Experimental results

[lab-measured] Nb5Si3 (W5Si3 type, I4/mcm, 32 atoms per cell): unit cell volume = 509 Å³
[lab-measured] Ce2CoSi3 (AlB2-derived hexagonal, P6/mmm, Z = 2, X-ray diffraction): unit cell volume = 239 Å³
[lab-measured] KClO4 (H0_5 type, cubic, F-43m, Z = 4, 598 K): unit cell volume = 424 Å³
[lab-measured] Mn3CuN (Mn4N type, Pm-3m, 5 atoms per cell, 298 K): unit cell volume = 60 Å³
[lab-measured] Yb2Ni3B6 (Cmmm, Z = 2, diffraction): unit cell volume = 226 Å³
[lab-measured] Li3AuO3 (P42/mnm, Z = 4, X-ray powder diffraction): unit cell volume = 297 Å³
[lab-measured] Sb2Te3 (tetradymite type, R-3m, 15 atoms per cell, hexagonal axes): unit cell volume = 476 Å³
[lab-measured] ZnS (sphalerite, F-43m, Z = 4, contains 0.16 wt% Fe): unit cell volume = 160 Å³
[lab-measured] C13H8Br2O (Ccc2, 96 atoms per cell, 103 K, diffraction): unit cell volume = 1160 Å³
[lab-measured] Rb2B10H6O19 (P-1, Z = 2, diffraction): unit cell volume = 808 Å³
[lab-measured] LiCoO2 (R-3m, hexagonal axes, Z = 3, powder, cathode from discharged cell, before storage, X-ray diffraction): unit cell volume = 96 Å³
[lab-measured] SrTeO3 (C2/c, Z = 32, diffraction): unit cell volume = 2930 Å³
[lab-measured] LuPdBi (half-Heusler (MgAgAs type), F-43m, Z = 4, powder X-ray diffraction): unit cell volume = 283 Å³
[lab-measured] Rb3TiF7 (K3SiF7 type, P4/mbm, 22 atoms per cell): unit cell volume = 402 Å³
[lab-measured] Mn5Si3 (P63/mcm, 16 atoms per cell, diffraction): unit cell volume = 199 Å³
[lab-measured] H13C6SIN2 (P212121, Z = 4, 213 K, diffraction): unit cell volume = 1040 Å³
[lab-measured] Sb2MgO4 (tetragonal, P42/mbc, 28 atoms per cell): unit cell volume = 424 Å³
[lab-measured] Na4LiCa3Be4B10O24F (R-3, hexagonal axes, Z = 6, 293 K, diffraction): unit cell volume = 2840 Å³
[lab-measured] C8H18Cl2N6O4Pt (P-1, Z = 1, 293 K, diffraction): unit cell volume = 387 Å³
[lab-measured] C4H4O (P-1, Z = 4, 100 K, diffraction): unit cell volume = 339 Å³
[lab-measured] Co2TiAl (L2_1, Fm-3m, Z = 4): unit cell volume = 200 Å³
[lab-measured] CoSb2O6 (trirutile, P42/mnm, 18 atoms per cell): unit cell volume = 201 Å³
[lab-measured] Rb2Se3 (Cmc21, Z = 4, diffraction): unit cell volume = 680 Å³
[lab-measured] AuSb2 (Pa-3, Z = 4): unit cell volume = 295 Å³